Task: estimate the r2SCAN+rVV10 result for Fr4AmO4 (space group C2/m).
Answer: mean atoms-in-molecules (AIM) basin volume for Fr 37.7 Å3, mean atoms-in-molecules (AIM) basin volume for Am 17.1 Å3 and mean atoms-in-molecules (AIM) basin volume for O 15.9 Å3

Q: What does the Boltzmann equation for a metal (on r2SCAN's electron-phonon coupling, with PBEsol's spin-orbit correction) give for Pd2TeSe2 (space group R-3m) (spin-orbit: if heavy)?
A: The intrinsic (phonon-limited) resistivity ρe-ph at T = 300 K (r²SCAN plus SOC correction, if any) is 37.35 μΩ·cm, the minimum over directions of the phonon-limited resistivity ρ at 300 K (r2SCAN, with SOC correction if any) is 29.83 μΩ·cm, the maximum-to-minimum directional resistivity ratio from r2SCAN with any spin-orbit coupling correction is 2.52, the r2SCAN electron mean free path at 300 K, including any spin-orbit correction is 5.7 nm, the Drude momentum relaxation time of electrons at 300 K in r2SCAN, with any spin-orbit coupling correction included is 9.4 fs and the 300 K resistivity of 8-nm-wide square nanowires from r2SCAN, corrected for spin-orbit interaction where applicable is 46.9 μΩ·cm.

Task: estimate the r2SCAN result for WTa3C4 (space group Amm2).
Answer: V/N 13.6 Å^3/atom

Task: estimate the r2SCAN result for Cu2InAlSe2S2 (space group P1).
Answer: mean atoms-in-molecules (AIM) basin volume for Cu 14.8 Å3, mean atoms-in-molecules (AIM) basin volume for In 19.4 Å3, mean atoms-in-molecules (AIM) basin volume for Al 5.9 Å3, mean atoms-in-molecules (AIM) basin volume for Se 30.9 Å3 and mean atoms-in-molecules (AIM) basin volume for S 27.0 Å3

Q: What does revTPSS give for Zn2InGaP2O2 (space group Pm) (superlattice, 1/1 stacking)?
A: The calculated bandgap energy is 0.00 eV.

Task: estimate the r2SCAN result for MgMnRuGa (space group F-43m).
Answer: highest spin moment in any atom-centred sphere 3.71 μ_B

Task: estimate the DD-RSH-CAM result for AgAlS2 (space group Pna21) (at 2 GPa).
Answer: calculated smallest valence-to-conduction band gap at the same k-point 4.100 eV
When AgAlS2 (I-42d) at ambient pressure is measured, the band gap is 3.13 eV (single crystal, room-temperature gap).

Q: What does r2SCAN with HSE06 band edges give for the N_O defect in cubic La2O3 (optimal growth conditions for forming the defect)?
A: The formation energy for EF in the middle of the band gap is 1.38 eV.

Task: estimate the r2SCAN result for LaMg5Sn2 (space group Immm).
Answer: elastic stiffness constant C11 93.8 GPa, elastic stiffness constant C12 17.9 GPa, elastic stiffness constant C13 30.3 GPa, elastic stiffness constant C22 80.8 GPa, elastic stiffness constant C23 30.5 GPa and elastic stiffness constant C33 98.2 GPa

Task: estimate the HSE06+SOC result for positive charge carriers (holes) in YInO3 (space group R-3c).
Answer: Seebeck coefficient at 600 K and a carrier concentration of 1e+18 cm⁻³ 785 μV/K, Seebeck coefficient at 600 K and a carrier concentration of 1e+19 cm⁻³ 586 μV/K, Seebeck coefficient at 600 K and a carrier concentration of 1e+20 cm⁻³ 388 μV/K and Seebeck coefficient at 600 K and a carrier concentration of 1e+21 cm⁻³ 193 μV/K

Q: What does HSE06 give for a neutral Si vacancy (site 4 of 11) in Ge4Si11C (space group Cm) (32-atom cell, from the pure elements) (remark: doubtful: it includes the strain energy of another functional's geometry)?
A: The formation energy is 3.16 eV.

Task: estimate the PBEsol result for layered hexagonal MgMoN2.
Answer: frequency of the lowest Γ-point optical mode (negative values denote imaginary frequencies) 121.6 cm^-1, average lattice thermal conductivity at 300 K 55.03 W/m-K, phonon thermal conductivity perpendicular to the c-axis at 300 K 68.21 W/m-K, c-axis lattice thermal conductivity at 300 K 28.69 W/m-K and average κL at 300 K (isotopically pure) 67.63 W/m-K

Q: What does HSE06 give for interstitial H in In2Te3 (space group I41md)?
A: The (+1/-1) CTL above the VBM is 1.17 eV and the (+1/-1) CTL below the CBM is 0.74 eV.

Q: What does r2SCAN+D4 give for Mg2SiO4 (space group Fd-3m) (biaxially strained by +3% in the (110) plane, cell otherwise fixed)?
A: The frequency of the lowest Γ-point optical mode (negative values denote imaginary frequencies) is 179.8 cm^-1, the average ε∞ is 2.929 and the static refractive index n(0) averaged over directions is 1.711.
Experimentally, unstrained Mg2SiO4 (forsterite) has a refractive index of 1.65 (at 589 nm, mean of principal indices).

Task: estimate the r2SCAN result for Li5Hg4Pb (space group P4/mmm).
Answer: reflection dip wavelength λ_dip 540 nm and reflectivity at the dip 77 %

Q: What does HSE06+SOC give for CaBe2P2 (space group P-3m1)?
A: The conductivity-to-relaxation-time ratio (undoped, a direction, 900 K) is 0.0045 ×10¹⁸ per Ω m s and the undoped electrical conductivity over relaxation time along the c axis at 900 K is 0.0012 ×10¹⁸ per Ω m s.

Q: What does r2SCAN give for BaPt4Ga2 (space group P42/mnm)?
A: The real dielectric function ε1(633 nm) is 0.55 and the imaginary dielectric function ε2(633 nm) is 24.

Q: What does r2SCAN+rVV10 with HSE06 band edges give for Pm-3m NdZn(110) on P-3m1 Ge2Sb2Te5(0001) (remark: this method failed a lab check: a barrier's change between two metals on one substrate; 4f levels left out)?
A: The n-type SBH is 0.0755 eV and the p-type SBH is 0.257 eV.

Task: estimate the r2SCAN result for Pd4Pt5Zn (space group P4/mmm).
Answer: imaginary part of the interband dielectric function at 3 eV 10 and imaginary part of the interband dielectric function at 5 eV 4.4

Task: estimate the r2SCAN result for MnCu6Au12 (space group R-3).
Answer: formation energy from the elements -0.06 eV atom⁻¹

Q: What does r2SCAN give for Lu2MgGe2 (space group P4/mbm) (remark: metallic, and in good metals electrons carry most of the heat)?
A: The Pugh's ratio B/G is 1.26, the longitudinal speed of sound is 4.56 km/s, the transverse speed of sound is 2.83 km/s, the Debye-averaged speed of sound is 3.12 km/s, the Debye temperature is 337 K and the minimal lattice thermal conductivity (k_min) is 0.75 W/m-K.

Task: estimate the r2SCAN result for Sr3La3Zn2RuO12 (space group Cm).
Answer: Vzz at the Ru nucleus 7.01 ×10²¹ V/m², asymmetry parameter η of the Ru EFG tensor 0.04, magnitude of the Ru quadrupole coupling constant 78.0 MHz and highest-frequency Ru NQR line 23.4 MHz

Q: What does r2SCAN give for BiInTa2O8 (space group P-1)?
A: The magnitude of the In quadrupole coupling constant is 115 MHz and the highest-frequency In NQR line is 17.7 MHz.

Q: What does r2SCAN+U give for Bi2AlCrO6 (space group R3) (evaluated at temperature T = 600 K)?
A: The frequency ω at which the normalized cumulative κL reaches 50% is 50 cm^-1 and the frequency ω at which the normalized cumulative κL reaches 90% is 246 cm^-1.

Task: estimate the HSE06 result for Sn2Nb2O7 (space group C2/m).
Answer: V/N 14.5 Å^3/atom

Q: What does r2SCAN+rVV10 give for Bi4O2(SO4)S3 (space group P1)?
A: The formation energy from the elements is -1.09 eV atom⁻¹.

Task: estimate the PBEsol result for Pb3Mg2Se2Te3 (space group Imm2).
Answer: calculated bandgap energy 0.79 eV

Q: What does r2SCAN+U give for MnTiSnO6 (space group P42nm)?
A: The bulk modulus K is 226 GPa.

Q: What does r2SCAN+U+rVV10 give for Cs2RbMnCl6 (space group I4/mmm)?
A: The Vzz at the Cs nucleus is 2.10 ×10²¹ V/m², the asymmetry parameter η of the Cs EFG tensor is 0.00, the magnitude of the Cs quadrupole coupling constant is 0.174 MHz, the highest-frequency Cs NQR line is 0.037 MHz, the Vzz at the Rb nucleus is -3.32 ×10²¹ V/m² and the asymmetry parameter η of the Rb EFG tensor is 0.00.

Task: estimate the r2SCAN result for TiV2 (space group P63/mmc).
Answer: V/N 14.9 Å^3/atom

Task: estimate the HSE06+SOC result for holes in BiIn3S6 (space group P21/m).
Answer: Seebeck coefficient at 300 K and a carrier concentration of 1e+18 cm⁻³ 599 μV/K, Seebeck coefficient at 300 K and a carrier concentration of 1e+19 cm⁻³ 400 μV/K, Seebeck coefficient at 300 K and a carrier concentration of 1e+20 cm⁻³ 202 μV/K and Seebeck coefficient at 300 K and a carrier concentration of 1e+21 cm⁻³ 33 μV/K

Task: estimate the r2SCAN+rVV10 with HSE06 band edges result for the Gd_Ga defect in Ga4GeSb2Te (space group I-42m) (optimal growth conditions for forming the defect).
Answer: defect formation energy at the valence band maximum (q = +2) 3.40 eV, defect formation energy at the valence band maximum (q = +1) 2.84 eV, defect formation energy at the valence band maximum (q = 0) 2.47 eV, defect formation energy at the valence band maximum (q = -1) 3.76 eV and defect formation energy at the valence band maximum (q = -2) 5.21 eV